Computed values

Q: What does PBEsol give for ZrNi₂Si₂ (space group I4/mmm, no. 139)?
A: The unit cell dimension a is 3.732 angstrom, the lattice parameter c is 9.635 angstrom, the density is 6.552 g/cm³, the nearest-neighbor distance averaged over all atoms is 2.374 angstrom, the distance from silicon to the closest atom in its first coordination shell is 2.247 angstrom and the first-shell Si bond distance (max.) is 2.316 angstrom.
In experiments on it, a = 3.75, c = 9.68 Å (diffraction).

Q: What does HSE06+D3 give for BaFe₁₂O₁₉ (space group P6₃/mmc, no. 194) (remark: D3 may have made this false)?
A: The unit cell dimension a is 5.862 angstrom and the lattice parameter c is 23.000 angstrom.
When it is measured, a = 5.9, c = 23.2 Å (magnetoplumbite, M, 298 K).

Task: estimate the r2SCAN+D3(BJ) result for VSnS4 (space group P2/c).
Answer: unit cell dimension a 5.805 angstrom, cell length b 7.133 angstrom and lattice parameter c 5.996 angstrom

Task: estimate the r2SCAN result for Pb substituting for Ge in HfRu2Ge (space group Fm-3m) (1 in 8).
Answer: unit cell dimension a 6.251 angstrom, mean dopant-site bond length (CN = 8) 2.770 angstrom and relative variation of the volume per atom 1.742 %

Task: estimate the HSE06+D3 result for InGa₇Se₅S₃ (space group P3m1, no. 156) (at a pressure of 3 GPa).
Answer: unit cell dimension a 3.671 angstrom, lattice parameter c 30.59 angstrom, density 5.089 g/cm³, nearest-neighbor distance averaged over all atoms 2.408 angstrom, distance from sulfur to the closest atom in its first coordination shell 2.347 angstrom and first-shell S bond distance (max.) 2.463 angstrom

Task: estimate the HSE06+D3 result for SbSeCl (space group C2/m, no. 12).
Answer: unit cell dimension a 12.72 angstrom, cell length b 3.944 angstrom, lattice parameter c 8.614 angstrom, density 4.627 g/cm³, nearest-neighbor distance averaged over all atoms 2.665 angstrom and angle between the a and c axes of the conventional cell 128.3 °

Task: estimate the r2SCAN result for Ga₄N₃P (space group R3m, no. 160).
Answer: unit cell dimension a 3.339 angstrom, lattice parameter c 33.27 angstrom, density 5.458 g/cm³ and nearest-neighbor distance averaged over all atoms 1.994 angstrom

Q: What does r2SCAN+D3 give for BaNiF₄ (space group Cmc2₁, no. 36)?
A: The unit cell dimension a is 4.156 angstrom, the cell length b is 14.319 angstrom and the lattice parameter c is 5.761 angstrom.
When it is measured, a = 4.14 Å (on the paper's own axes).

Q: What does r2SCAN give for TiTaCo₂Al₄ (space group Pmm2, no. 25) ((010) in-plane biaxial strain of +1.5%)?
A: The unit cell dimension a is 2.931 angstrom, the cell length b is 4.269 angstrom, the lattice parameter c is 9.103 angstrom, the density is 6.628 g/cm³, the nearest-neighbor distance averaged over all atoms is 2.521 angstrom and the distance from aluminum to the closest atom in its first coordination shell is 2.435 angstrom.

Task: estimate the r2SCAN result for an Au atom occupying a Cu lattice site (Au_{Cu}) in MgScCu₂ (space group P4/mmm, no. 123) (1 out of 16).
Answer: unit cell dimension a 3.201 angstrom, lattice parameter c 6.405 angstrom, mean dopant-site bond length (CN = 8) 2.812 angstrom and relative variation of the volume per atom 0.996 %

Task: estimate the r2SCAN result for NbCo₃NiAg (space group R3m, no. 160) (at a pressure of 2 GPa).
Answer: unit cell dimension a 4.686 angstrom, lattice parameter c 11.95 angstrom, density 9.566 g/cm³, nearest-neighbor distance averaged over all atoms 2.477 angstrom, distance from nickel to the closest atom in its first coordination shell 2.399 angstrom and first-shell Ni bond distance (max.) 2.416 angstrom

Q: What does HSE06 give for a Mo atom occupying an Al lattice site (Mo_{Al}) in ScAlO₃ perovskite (1 out of 8)?
A: The unit cell dimension a is 5.258 angstrom, the cell length b is 7.297 angstrom, the lattice parameter c is 4.956 angstrom, the mean dopant-site bond length (CN = 6) is 2.051 angstrom and the relative variation of the volume per atom is 2.797 %.